DFT-PBEsol predicts that intermetallic AgPt (P4/mmm, No. 123) has an isotropically averaged linear thermal expansion coefficient (TEC) at 300 K of 11.71 ppm/K, a mode-averaged Grüneisen parameter at T = 300 K of 2.562, a molar heat capacity at constant pressure and 300 K of 50.62 J/(mol K) and a S at 298.15 K of 81.66 J/(mol K). PET-OMAD-S (machine-learned potential) gives halite (NaCl) an isotropically averaged linear thermal expansion coefficient (TEC) at 300 K of 36.87 ppm/K, a mode-averaged Grüneisen parameter at T = 300 K of 1.542, a molar heat capacity at constant pressure and 300 K of 50.32 J/(mol K) and a S at 298.15 K of 72.28 J/(mol K). Experimentally, it has a linear thermal expansion coefficient of 39 10⁻⁶/K (rock-salt, 300 K), a Grüneisen parameter of 1.58, a heat capacity of 50 J/(mol K) (halite, 273 K) and a standard entropy of 72.13 J/(mol K) (halite, 298 K). PET-OMAD-S (machine-learned potential) predicts that zinc blende GaP (F-43m, No. 216) has an isotropically averaged linear thermal expansion coefficient (TEC) at 300 K of 4.852 ppm/K, a mode-averaged Grüneisen parameter at T = 300 K of 0.631, a molar heat capacity at constant pressure and 300 K of 44.02 J/(mol K) and a S at 298.15 K of 54.18 J/(mol K). As measured, it has a linear thermal expansion coefficient of 5.3 10⁻⁶/K (zincblende, single crystal, 300 K, n-type, 1-8e16 cm-3), a Grüneisen parameter of 0.76 (high-temperature value, thermal expansion), a heat capacity of 44.1 J/(mol K) (zincblende, 298.15 K) and a standard entropy of 52.3 J/(mol K) (cubic, 298 K). DFT-PBEsol predicts that hafnium titanium hydride (Hf3TiH8) (I4/mmm, No. 139) has an isotropically averaged linear thermal expansion coefficient (TEC) at 300 K of 5.649 ppm/K, a mode-averaged Grüneisen parameter at T = 300 K of 1.298, a molar heat capacity at constant pressure and 300 K of 117.01 J/(mol K) and a S at 298.15 K of 149.8 J/(mol K). PET-OMAD-S (machine-learned potential) predicts that HfTaC2 (P4/mmm) has an isotropically averaged linear thermal expansion coefficient (TEC) at 300 K of 5.941 ppm/K, a mode-averaged Grüneisen parameter at T = 300 K of 1.780, a molar heat capacity at constant pressure and 300 K of 74.92 J/(mol K) and a S at 298.15 K of 81.24 J/(mol K). As measured, HfTaC2 (alloy, Fm-3m) has a linear thermal expansion coefficient of 7.41 10⁻⁶/K (95.7% dense, 298 to 2273 K). DFT-PBE gives rock-salt SrO (Fm-3m) (at 12 GPa) an isotropically averaged linear thermal expansion coefficient (TEC) at 300 K of 7.329 ppm/K, a mode-averaged Grüneisen parameter at T = 300 K of 1.293, a molar heat capacity at constant pressure and 300 K of 44.08 J/(mol K) and a S at 298.15 K of 49.64 J/(mol K). Measurements on SrO (Fm-3m) at ambient pressure find a heat capacity of 45 J/(mol K) (298.15 K, evaluated compilation) and a standard entropy of 54.4 J/(mol K) (298.15 K, evaluated compilation). Measurements on SrO (NaCl type, Fm-3m) at ambient pressure find a linear thermal expansion coefficient of 13.5 10⁻⁶/K. Measurements on SrO (rock salt, Fm-3m) at ambient pressure find a Grüneisen parameter of 1.743 (298 K, thermodynamic, from expansion, bulk modulus and heat capacity). DFT-PBE gives rock-salt RbF (Fm-3m) an isotropically averaged linear thermal expansion coefficient (TEC) at 300 K of 37.86 ppm/K, a mode-averaged Grüneisen parameter at T = 300 K of 1.683, a molar heat capacity at constant pressure and 300 K of 51.06 J/(mol K) and a S at 298.15 K of 83.22 J/(mol K). Measurements on it find a linear thermal expansion coefficient of 27 10⁻⁶/K (rock-salt), a Grüneisen parameter of 1.411 (rock salt, single crystal, 295 K, ultrasonic pulse), a heat capacity of 50.51 J/(mol K) (298.15 K) and a standard entropy of 75.3 J/(mol K) (rock-salt, 298 K). PET-OMAD-S (machine-learned potential) gives niobium vanadium boride (Nb2VB6) (R-3m, No. 166) an isotropically averaged linear thermal expansion coefficient (TEC) at 300 K of 6.067 ppm/K, a mode-averaged Grüneisen parameter at T = 300 K of 1.425, a molar heat capacity at constant pressure and 300 K of 146.88 J/(mol K) and a S at 298.15 K of 115.56 J/(mol K).